{"formula": "B4F6O6Sr3", "sg": "C2", "xc": "HSE06", "heat of formation [eV atom⁻¹]": -3.23}
{"formula": "GaHfN2Ta2", "sg": "P6_3/mmc", "xc": "r2SCAN", "cell volume per atom [Å³ per atom]": 13.1}
{"formula": "AgLaOS", "sg": "P4/nmm", "xc": "r2SCAN+rVV10", "net spin moment [μB/atom]": 0.00}
{"formula": "ω-titanium", "case": "pressurized to 12 GPa", "xc": "LDA", "lowest zone-centre optic mode frequency (negative when imaginary) [cm⁻¹]": 136.0}
{"formula": "InBO2", "sg": "P21", "xc": "r2SCAN, of the electrons alone", "double refraction": 0.306, "optical index n": 2.166}
{"formula": "Zr2TiMoGa2", "sg": "Immm", "xc": "r2SCAN", "ρ [g/cm³]": 7.16, "formation energy ΔEcp relative to the most competing phases [meV per atom]": 15, "cohesion energy [eV atom⁻¹]": 5.08, "density of states at the Fermi level [per eV per atom]": 0.72}
{"formula": "W2S3Se", "case": "sheet", "xc": "PBE", "cell length a [angstrom]": 3.218, "lattice parameter b [angstrom]": 5.569, "nearest-neighbor distance averaged over all atoms [angstrom]": 2.438, "thickness t measured between outermost atomic centres [angstrom]": 3.302, "shortest center-to-vertex distance in the W coordination polyhedron [angstrom]": 2.412, "longest center-to-vertex distance in the W coordination polyhedron [angstrom]": 2.547}
{"formula": "CMoSiW", "sg": "P3m1", "xc": "r2SCAN", "density of states within about 0.2 eV of the Fermi energy [states/eV per atom]": 0.314, "average electron speed at the Fermi level [10⁵ m/s]": 4.607, "ħω_p (directional average) [eV]": 3.925, "free-carrier plasma energy in the ab plane [eV]": 3.386, "Drude plasma frequency for light polarized along c [eV]": 4.825, "ρ0λ averaged over transport directions [10⁻¹⁶ Ω m²]": 16.30}
{"formula": "YAl", "sg": "Cmcm", "xc": "r2SCAN, from the optical spectrum", "intraband plasma energy ħω_p [eV]": 3.89}
{"formula": "B2NP", "sg": "P3m1", "case": "biaxially strained by +1.5% in the (0001) plane", "xc": "r2SCAN", "hole effective mass (harmonic mean over directions) [m0]": 0.314}
{"formula": "stannic oxide", "sg": "P6_3mc", "case": "2D sheet, 2-layer slab", "xc": "LDA", "cleaving energy [J/m^2]": 0.32}
{"formula": "B2 LaMg", "sg": "Pm-3m", "observed": "volume = 31.05 Å³/atom (diffraction)", "xc": "r2SCAN", "cell volume per atom [Å³ per atom]": 31.5}
{"formula": "H3Li2Rh", "sg": "Immm", "xc": "isotropic Eliashberg theory in r2SCAN", "r2SCAN-based critical temperature within the isotropic Migdal–Eliashberg formalism [K]": 0.7}
{"formula": "selenium diiodide", "sg": "P4_2/mnm", "xc": "optB86b-vdW", "cell volume per atom [Å³ per atom]": 40.5}
{"formula": "ZrOSe", "sg": "Pnma", "xc": "DD-r2SCANH with spin-orbit coupling", "DD-r2SCANH minimum direct gap minus fundamental gap [eV]": 0.31}
{"formula": "As8CaHf7", "sg": "Fm-3m", "xc": "r2SCAN", "ρ [g/cm³]": 9.71, "formation energy ΔEcp relative to the most competing phases [meV per atom]": 70, "cohesion energy [eV atom⁻¹]": 5.48, "density of states at the Fermi level [per eV per atom]": 0.40}
{"formula": "YPtSn", "sg": "F-43m", "xc": "r2SCAN", "net spin moment [μB/atom]": 0.00}
{"formula": "wurtzite zinc sulphide", "observed": "shear modulus = 33.3 GPa (single crystal), Young's modulus = 87.3 GPa (single crystal), C11 = 122 GPa (single crystal, ultrasonic), C12 = 60 GPa (single crystal, ultrasonic), C13 = 50.9 GPa", "xc": "PBEsol", "G_Hill [GPa]": 33.88, "Hill-averaged Young's modulus [GPa]": 88.99, "second-order elastic constant C11 [GPa]": 127.0, "second-order elastic constant C12 [GPa]": 60.72, "second-order elastic constant C13 [GPa]": 47.21}
{"formula": "B4DyMo", "sg": "Pbam", "xc": "r2SCAN, quasi-harmonic to first order", "r²SCAN orientation-averaged coefficient of linear thermal expansion at room temperature [ppm/°C]": 5.2, "linear thermal expansivity α averaged from 300 K to 1000 K using the r2SCAN meta-GGA [ppm/°C]": 6.8, "r2SCAN Grüneisen parameter γ at room temperature": 1.33, "αV BT (300 K, r²SCAN) [MPa/K]": 3.40}
{"formula": "Al2LiRh", "sg": "Fm-3m", "xc": "PBEsol", "heat of formation [eV atom⁻¹]": -0.70}
{"formula": "Ca2ScSbO6", "sg": "P21/c", "xc": "PBE", "ρ [g/cm³]": 4.55, "formation energy ΔEcp relative to the most competing phases [meV per atom]": -46, "cohesion energy [eV atom⁻¹]": 5.62}
{"formula": "Au2Ti", "sg": "I4/mmm", "xc": "r2SCAN", "maximum on-site magnetic moment [Bohr magnetons]": 0.66, "saturation magnetisation μ_0M_s [T]": 0.00, "absolute value of the spin polarization at EF [%]": 0.0, "energy by which FM order is favored over the best competing order [meV per magnetic atom]": -19}
{"formula": "CsHNb2O5", "sg": "P4_1", "xc": "HSE06", "calculated E_gap [eV]": 3.92}
{"formula": "Re7CoN2", "sg": "Pmm2", "xc": "r2SCAN", "maximum on-site magnetic moment [Bohr magnetons]": 1.13, "saturation magnetisation μ_0M_s [T]": 0.00, "absolute value of the spin polarization at EF [%]": 0.0, "energy by which FM order is favored over the best competing order [meV per magnetic atom]": -9}